| Crystal | Symmetry | Method | Mn²⁺ emission energy [eV] |
|---|---|---|---|
| Mg₃HgB₆O₁₃ | #36 | a hybrid's calculation of manganese's light (HSE06 ΔSCF on r²SCAN+U's structure, scaled to measurement) | 2.21 |